Simulation summary

TaNbCN (P3m1, trigonal) by DFT (PBEsol) (remark: without LO-TO splitting) => highest-frequency Γ mode without LO–TO splitting 619 cm^-1
marcasite-type osmium diphosphide by DFT (PBEsol) (remark: without LO-TO splitting) => highest-frequency Γ mode without LO–TO splitting 539 cm^-1
NaIn(CO3)2 (R-3, rhombohedral) by HSE06 hybrid DFT (remark: without LO-TO splitting) => highest-frequency Γ mode without LO–TO splitting 1458 cm^-1
B2 ruthenium aluminide by DFT (PBE) (remark: without LO-TO splitting) => highest-frequency Γ mode without LO–TO splitting 309 cm^-1
intermetallic MoIrCo2 (P4/mmm, tetragonal) by DFT (PBE) (remark: without LO-TO splitting) => highest-frequency Γ mode without LO–TO splitting 220 cm^-1
ZrSiC2 (R3m, rhombohedral) by MACE-MPA-0 (machine-learned potential) (remark: without LO-TO splitting) => highest-frequency Γ mode without LO–TO splitting 657 cm^-1
potassium tetrabromoplatinate(II) (P4/mmm, tetragonal) by PET-OMAD-S (machine-learned potential) (remark: without LO-TO splitting) => highest-frequency Γ mode without LO–TO splitting 234 cm^-1; vs lab value: highest zone-centre phonon 232 cm⁻¹ (powder, far-infrared transmission)
ThFe2CSi (Cmcm, orthorhombic) by MACE-MPA-0 (machine-learned potential) (remark: without LO-TO splitting) => highest-frequency Γ mode without LO–TO splitting 687 cm^-1
C15 ScAl2 (Fd-3m) by PET-OMAD-S (machine-learned potential) (remark: without LO-TO splitting) => highest-frequency Γ mode without LO–TO splitting 467 cm^-1
GaBPSb (P3m1, trigonal) by PET-OMAD-S (machine-learned potential) (remark: without LO-TO splitting) => highest-frequency Γ mode without LO–TO splitting 662 cm^-1
HfWN2 (hafnium tungsten nitride) (P-6m2, hexagonal) by DFT (PBEsol) (remark: without LO-TO splitting) => highest-frequency Γ mode without LO–TO splitting 591 cm^-1
SrGe4 (I4/mmm) by DFT (PBEsol) (remark: without LO-TO splitting) => highest-frequency Γ mode without LO–TO splitting 190 cm^-1
Co3InSnS2 (R-3m) by r2SCAN+rVV10 (remark: without LO-TO splitting) => highest-frequency Γ mode without LO–TO splitting 430 cm^-1
GaAlN2 (gallium aluminum nitride) (R-3m, rhombohedral) by DFT (PBEsol) (remark: without LO-TO splitting) => highest-frequency Γ mode without LO–TO splitting 755 cm^-1
BaAl2Te4 (I422) by r2SCAN+rVV10 (remark: without LO-TO splitting) => highest-frequency Γ mode without LO–TO splitting 353 cm^-1
BaMg4 (I4/mmm) by RPBE (remark: without LO-TO splitting) => highest-frequency Γ mode without LO–TO splitting 213 cm^-1
Be2C (Fm-3m), at 5 GPa by DFT (PBEsol) (remark: without LO-TO splitting) => highest-frequency Γ mode without LO–TO splitting 732 cm^-1
In2GaNSb2 (P3m1, trigonal) by PET-OMat-S (machine-learned potential) (remark: without LO-TO splitting) => highest-frequency Γ mode without LO–TO splitting 470 cm^-1
rock-salt PbSe (Fm-3m), at 2 GPa by DFT (PBE) (remark: without LO-TO splitting) => highest-frequency Γ mode without LO–TO splitting 53 cm^-1; vs lab value: PbSe (Fm-3m) at ambient pressure: zone-centre TO phonon 44 cm⁻¹ (300 K)
GaAl2P2As (I-4m2, tetragonal) by PET-OMAD-S (machine-learned potential) (remark: without LO-TO splitting) => highest-frequency Γ mode without LO–TO splitting 430 cm^-1
Hg3(SeO4)(TeO3)2 (P2_1, monoclinic) by r2SCAN+rVV10 (remark: without LO-TO splitting) => highest-frequency Γ mode without LO–TO splitting 848 cm^-1
Li4HfTe2I4 (P2/m, monoclinic) by r2SCAN meta-GGA (remark: without LO-TO splitting) => highest-frequency Γ mode without LO–TO splitting 304 cm^-1
TiSiC2 (R3m, rhombohedral), ε_biax = +2% in the (0001) plane, all other strains zero by DFT (PBEsol) (remark: without LO-TO splitting) => highest-frequency Γ mode without LO–TO splitting 720 cm^-1
LiZnF3 (lithium zinc fluoride) (Pm-3m, cubic) by DFT (PBEsol) (remark: without LO-TO splitting) => highest-frequency Γ mode without LO–TO splitting 495 cm^-1
intermetallic ScNi (Pm-3m, cubic), at p = 12 GPa by DFT (PBEsol) (remark: without LO-TO splitting) => highest-frequency Γ mode without LO–TO splitting 233 cm^-1
α-TiNBr (Pmmn) by r2SCAN meta-GGA (remark: without LO-TO splitting) => highest-frequency Γ mode without LO–TO splitting 652 cm^-1
RbN3 (C2/m) by r2SCAN meta-GGA (remark: without LO-TO splitting) => highest-frequency Γ mode without LO–TO splitting 2126 cm^-1; vs lab value: RbN3 (I4/mcm): highest zone-centre phonon 2008 cm⁻¹ (infrared)
L21 YCu2In by PET-OMAD-S (machine-learned potential) (remark: without LO-TO splitting) => highest-frequency Γ mode without LO–TO splitting 191 cm^-1
CaZnC2O6 (R-3, rhombohedral) by DFT (PBEsol) (remark: without LO-TO splitting) => highest-frequency Γ mode without LO–TO splitting 1412 cm^-1
TlAgSe (thallium silver selenide) (P4/nmm, tetragonal) by r2SCAN+rVV10 (remark: without LO-TO splitting) => highest-frequency Γ mode without LO–TO splitting 148 cm^-1
matlockite-type CaFCl, at p = 2 GPa by DFT (PBEsol) (remark: without LO-TO splitting) => highest-frequency Γ mode without LO–TO splitting 349 cm^-1
sulvanite Cu3NbSe4 (P-43m) by PET-OMAD-S (machine-learned potential) (remark: without LO-TO splitting) => highest-frequency Γ mode without LO–TO splitting 308 cm^-1